First-principles data

Experiment gives BaSnF4 (P4/nmm) a density of 5.15 g/cm³ (tetragonal, X-ray density). With r2SCAN meta-GGA, we obtain for tetragonal BaSnF4 in No. 129 a crystal density of 5.29 g/cm³, an energy relative to competing phases of -26 meV per atom and an atomization energy per atom of 4.81 eV/atom.
Experimentally, Cs2Se (phase not stated) has a density of 4.39 g/cm³ (pycnometric) and a cohesive energy of 2.85 eV per atom (heats of formation). With r2SCAN meta-GGA, we obtain for anticotunnite Cs2Se a crystal density of 4.26 g/cm³, an energy relative to competing phases of -179 meV per atom and an atomization energy per atom of 2.58 eV/atom.
With r2SCAN+rVV10, we obtain for tetragonal Th3Bi2Te in No. 123 a largest atom-resolved magnetic moment of 0.38 μB, a J_s of 0.04 T, a magnitude of the spin polarization at the Fermi level of 16 % and an energy by which FM order is favored over the best competing order of 37 meV per magnetic atom.
Calculations on NaCa3Ag2P3 in Amm2 with r2SCAN meta-GGA yield a net magnetization of 0.00 μ_B/atom.
With r2SCAN meta-GGA, we obtain for tetragonal LiMnSb in No. 129 a net magnetization of 0.00 μ_B/atom.
Calculations on HfSeS in P3m1 with r2SCAN+rVV10 yield a formation energy of -1.68 eV/atom.
Calculations on B20 RhGe in No. 198 with r2SCAN, from the Fermi surface yield an average Drude plasma frequency of 1.69 eV.
Calculations on KMgSb in P4/nmm with PET-OMAD-S (machine-learned potential) yield an elastic constant C44 of 11.44 GPa, a max. Γ phonon freq. (computed cell) of 263.4 cm⁻¹, a Poisson's ratio (Voigt–Reuss–Hill average) of 0.240, a polycrystalline longitudinal sound velocity of 3.583 km s⁻¹, a polycrystalline transverse sound velocity of 2.097 km s⁻¹ and an elastic Debye temperature θ_D of 220.2 K.
With PBEsol+D3(BJ), we obtain for rhombohedral perovskite CsGeBr3 (remark: doubtful: this method may have relaxed the cell to another structure than the given one) a Hill shear modulus of 16.86 GPa, a Hill Young's modulus E_H of 42.56 GPa, an elastic constant C11 of 51.11 GPa, an elastic constant C12 of 16.51 GPa, an elastic constant C13 of 22.12 GPa and an elastic constant C33 of 45.32 GPa.
With r2SCAN meta-GGA, we obtain for TiMoN2 in P63/mmc a lowest zone-center optical phonon frequency (negative if imaginary) of 128.8 cm⁻¹.
As measured, unstrained ZnO (P63mc) has a volume of 11.90 Å³/atom (293 K, diffraction). Calculations on wurtzite ZnO (+1.5% [0001] uniaxial strain) with Tersoff (force field) yield a volume of 11.9 Å3/atom.
Calculations on tetragonal BaFeSi2O6 in No. 87 with r2SCAN+U yield a crystal density of 4.01 g/cm³ and an energy relative to competing phases of 3 meV per atom.
With DFT (PBEsol), we obtain for Ti3Tc2Ag7 in P4/mmm a net magnetization of 0.00 μ_B/atom.
With r2SCAN meta-GGA, we obtain for Ba4CoNbO8 in Cmmm a theoretical smallest direct band-gap energy E_g,dir of 1.17 eV.
With VASP (PBEsol with hybrid band edges), we obtain for GaAs doped to 10^15.4 cm⁻³ with beryllium, grown at 625 °C in 10^−1 bar of hydrogen with the anion chemical potential a fraction 0.5 of the way from the anion-poor to the anion-rich limit, and subsequently annealed at 450 °C a log10 p (cm^-3) of 15.40, a log10 of the compensating charge density in cm⁻³ of 12.21 and a chemical-potential supersaturation of -1.43 eV.
With r2SCAN meta-GGA, we obtain for orthorhombic La2SnSe4 in No. 24 an ε_inf of 10.27.
Calculations on NaYPt2As2 in P63/mmc with DFT (PBEsol) yield a logarithmic average phonon frequency ω_log of 8.2 meV, a clean-limit London penetration depth of 62 nm, a ξ_0 (clean limit) of 57 nm, a superconducting gap variation over the Fermi surface of 51 % and a twice the first moment of the Eliashberg function α²F(ω) of 127 meV².
Calculations on monoclinic NaZr3TiN5 in No. 12 with PBEsol, quasi-harmonic to first order yield an α_L (directional mean, 300 K, PBEsol) of 8.0 ×10⁻⁶ K⁻¹, an average linear thermal expansion coefficient from 300 to 1000 K calculated with PBEsol of 9.4 ×10⁻⁶ K⁻¹, a Grüneisen γ (PBEsol, 300 K) of 1.89 and a (∂P/∂T)_V at 300 K from PBEsol of 5.45 MPa/K.
With G0W0@r2SCAN (with r2SCAN's spin-orbit coupling added), we obtain for tetragonal KTl2TaS4 in No. 121 a smallest direct bandgap in single-shot GW (G₀W₀) with spin–orbit effects of 3.57 eV and a lowest direct bandgap relative to the fundamental bandgap (one-shot GW with spin-orbit interaction) of 0.17 eV.
In experiments on NaBr (Fm-3m), the band gap is 7.1 eV and the density is 3.2 g/cm³ (single crystal, 293 K). Calculations on rocksalt NaBr in No. 225 with r2SCAN0 yield a theoretical smallest direct band-gap energy E_g,dir of 6.57 eV, a crystal density of 3.26 g/cm³ and an energy relative to competing phases of -472 meV per atom.
With r2SCAN+rVV10, we obtain for orthorhombic Li4Sr3Sb4 in No. 71 a formation energy of -1.04 eV/atom.
With r2SCAN+rVV10, we obtain for Sb2TeSe in P3m1 a formation energy of -0.17 eV/atom.
Calculations on Rb2Hg3PbBi4 in P4mm with r2SCAN, for the best-conducting or the mean polarisation (remark: above a zero of ε1 at 2.08 eV that is too damped to count) yield a lowest plasmon energy for the most conductive or the average polarisation of 10.12 eV.
Calculations on monoclinic RbHSO4 in No. 14 with MACE-MPA-0 (machine-learned potential) yield a lowest zone-center optical phonon frequency (negative if imaginary) of 30.13 cm⁻¹.
Calculations on orthorhombic BaAg2Tl in No. 51 with r2SCAN meta-GGA yield a volume of 27.8 Å3/atom.
Calculations on tetragonal Ca3BiF4 in No. 123 with r2SCAN+rVV10 yield a formation energy of -3.47 eV/atom.
Calculations on Zr3NbN4 in Pm-3m with DFT (PBE) yield an average DOS within approximately ±0.2 eV of the Fermi level of 0.413 states/eV per atom.
Calculations on TiP in P63/mmc with r2SCAN meta-GGA yield a phonon-limited in-plane resistivity ρ_ab at 300 K of 34.95 uOhm cm, a ρ_c (phonon-limited, 300 K) of 18.93 uOhm cm and an electronic mean free path at T = 300 K of 4.508 nm.
As measured, unstrained Sr3Ru2O7 (I4/mmm) has a volume of 12.96 Å³/atom (diffraction). With DFT (PBE), we obtain for tetragonal Sr3Ru2O7 (-1.5% [110] uniaxial strain) a volume of 13.4 Å3/atom.
Calculations on LiNiAl5 in P4/mmm with r2SCAN meta-GGA yield a formation energy of -0.29 eV/atom.
With HSE06 hybrid DFT, we obtain for trigonal TlAu3S2 in No. 164 a volume of 28.1 Å3/atom.
Experimentally, BiCdO2Br (alloy, I4/mmm) has a band gap of 2.76 eV (nanostructure, diffuse reflectance). Calculations on BiCdO2Br in I4mm with HSE06 hybrid DFT yield a theoretical energy band gap of 2.64 eV.